First-principles data

VGe2W3 in P4/mmm / rev-vdW-DF2 / mean density of states in a window of roughly ±0.2 eV centred on E_F: 0.614 states/eV per atom
LiSr3NbO6 in No. 167 / r²SCAN / G: 52.2 GPa / tensile modulus: 134 GPa / Poisson's coefficient ν: 0.28 / D_calc: 4.92 g/cm³ / bulk modulus of elasticity: 101 GPa / Ranganathan–Ostoja-Starzewski anisotropy index: 0.27
Ti3Ru in Immm / MACE-MPA-0 (machine-learned potential) / G_H: 66.92 GPa / VRH Young's modulus: 176.4 GPa / Hill-averaged Poisson ratio: 0.318 / polycrystalline longitudinal sound velocity: 6.207 km s⁻¹ / v_t (polycrystal): 3.206 km s⁻¹ / elastic Debye temperature θ_D: 427.7 K
Hf3NbC4 in P4/mmm / r²SCAN / mean density of states in a window of roughly ±0.2 eV centred on E_F: 0.197 states/eV per atom
Pb2In(PO4)(P2O7) in No. 14 / r²SCAN / E_hull: 0.0 meV/atom / cohesive energy: 5.10 eV/atom / D_calc: 5.71 g/cm³ / ΔH_f (incl. SOC): -2.151 eV/atom
LaMg11Pd in C2/m / r²SCAN / mean La Bader volume: 29.3 Å³ / mean Mg Bader volume: 15.1 Å³ / mean Pd Bader volume: 69.5 Å³
La2ZnAl3 in No. 194 / r²SCAN / interband contribution to ε_2 at 0.5 eV: 118 / interband contribution to ε_2 at 0.75 eV: 53 / interband contribution to ε_2 at 1 eV: 31 / interband contribution to ε_2 at 1.25 eV: 39 / interband contribution to ε_2 at 1.5 eV: 28 / interband contribution to ε_2 at 2 eV: 28
SrCuSF in P4/nmm, Cl on S's site / r²SCAN with HSE06 band edges / FWHM at 300 K of the luminescence from hole capture by a centre of charge -1: 0.46 eV
MgHgZn2S4 in No. 121 / GGA-PBEsol / formation energy: -0.81 eV/atom
C12H10Cl2N2Zn in No. 2 / r²SCAN+rVV10 / main component V_zz of the EFG tensor at Zn: 4.43 ×10²¹ V/m² / Zn-site field-gradient asymmetry parameter: 0.70 / abs(C_Q) for Zn: 13.1 MHz / maximum zinc nuclear quadrupole resonance (NQR) frequency: 3.63 MHz
FeRh3Ga4 in No. 123 / r²SCAN / plasma energy: 3.40 eV / RMS Fermi velocity: 4.31 ×10⁵ m/s / ρλ: 21.5 ×10⁻¹⁶ Ω m² / smallest principal plasma frequency: 3.15 eV / largest intraband plasma frequency: 3.52 eV / resistivity–mean free path product along the best axis: 19.7 ×10⁻¹⁶ Ω m²
La5Ge2C2 in Pbam / r²SCAN / La rms displacement from equilibrium along a, ⟨u_a²⟩^(1/2), at 298 K: 0.106 Å / RMS atomic displacement (La, b axis, 298 K): 0.098 Å / rms vibrational amplitude of lanthanum in the c direction at 298 K: 0.092 Å / Ge rms displacement from equilibrium along a, ⟨u_a²⟩^(1/2), at 298 K: 0.106 Å / RMS atomic displacement (Ge, b axis, 298 K): 0.109 Å / rms vibrational amplitude of germanium in the c direction at 298 K: 0.086 Å
Nb3Mo2 in I4/mmm / r²SCAN / Nb 4d projected DOS at the Fermi level (states/eV per Nb atom): 0.47 / Mo 4d projected DOS at the Fermi level (states/eV per Mo atom): 0.54
Li2PuCl6 in No. 136 / HSE06 / calculated energy band gap: 2.51 eV
Mg2Zn3STe4 in No. 160, +0.5% biaxial strain in the (11-20) plane / GGA-PBEsol / lowest ω_opt(Γ) (< 0 if imaginary): 28.81 cm-1
Na2MgMn2O6 in No. 148 / r²SCAN+U / total magnetic moment per atom: 0.55 μ_B/atom
α-copper pyroarsenate / r²SCAN+U / formation energy: -1.21 eV/atom
Hf2VIn in No. 123 / revTPSS / reflectance at 589 nm: 51.23 % / refractive index at 589 nm: 4.340 / absorption index k at 589 nm: 2.660 / refractive index at 193 nm: 1.125 / absorption index k at 193 nm: 2.050
CO2 in Pa-3 / vdW-DF-cx / Hill-averaged Poisson ratio: 0.310 [observed: Poisson's ratio = 0.26 (80 K)]
Co2CuAl3 in No. 123 / r²SCAN / bulk elastic modulus: 161 GPa
VNi4Pt3 in No. 139 / r²SCAN / G: 99.8 GPa / tensile modulus: 261 GPa / Poisson's coefficient ν: 0.31 / D_calc: 14.3 g/cm³ / bulk modulus of elasticity: 225 GPa / Ranganathan–Ostoja-Starzewski anisotropy index: 0.70
CuAsS2 in R-3 / r²SCAN + SOC / spin splitting of the valence band: 0.00 meV / valence-band spin-splitting coefficient α: 0.00 eV Å / spin-orbit-induced spin splitting in the conduction band: 0.00 meV / conduction-band spin-splitting constant α: 0.00 eV Å
Mg2Be3(PO4)3(OH)·6H2O in P63 / r²SCAN / main component V_zz of the EFG tensor at Be: 0.24 ×10²¹ V/m² / Be-site field-gradient asymmetry parameter: 0.17 / abs(C_Q) for Be: 0.305 MHz / maximum beryllium nuclear quadrupole resonance (NQR) frequency: 0.153 MHz / main component V_zz of the EFG tensor at P: -1.21 ×10²¹ V/m² / P-site field-gradient asymmetry parameter: 0.71
CaRhIn4 in No. 63 / r²SCAN / mean net atomic charge of Ca from Bader analysis: 1.38 e / mean net atomic charge of Rh from Bader analysis: -1.15 e / mean net atomic charge of In from Bader analysis: -0.06 e
Ba5Re3O15Br in No. 185 / r²SCAN (remark: signs depend on the cell's orientation) / d15: -10.4 pC/N / d31: 2.8 pC/N / d33: -7.8 pC/N
K2GeAs2 in No. 72, at 300 K / r²SCAN+rVV10 / third-order force as a percentage of the second-order force for classical thermal displacements: 22 / 4ph percentage of the scattering rate of heat-carrying modes: 12 / percentage contribution of tunneling to thermal conductivity: 7
Ni3Al in I4/mmm / HSE03 / polycrystalline longitudinal sound velocity: 6.081 km s⁻¹ / v_t (polycrystal): 2.992 km s⁻¹ / elastic Debye temperature θ_D: 449.3 K [observed: Ni3Al (Pm-3m): Debye temperature = 462 K (from elastic constants, from measured elastic moduli)]
YRhPt2Si2 in No. 164 / r²SCAN / interband contribution to ε_2 at 3 eV: 11 / interband contribution to ε_2 at 5 eV: 8.1
MgV3O8 in C2/c / r²SCAN+U and HSE06 / high-frequency relative permittivity: 4.01 / ionic permittivity: 6.69 / real part of the refractive index: 2.00 / linear birefringence: 0.061 / reflectance R (hν < E_g): 0.111 / α_e: 17.8 Å³ per formula unit
RbZnSeH in No. 166 / GGA-PBEsol / atomic volume: 22.4 A^3/atom
CdGa4Sb4S in No. 160, at 600 K / r²SCAN+rVV10 / phonon frequency at which cumulative κ_lat reaches 50% of the total: 36 cm-1 / phonon frequency at which cumulative κ_lat reaches 90% of the total: 86 cm-1
BeTe in F-43m / HLE17 / electron effective mass: 0.40 m₀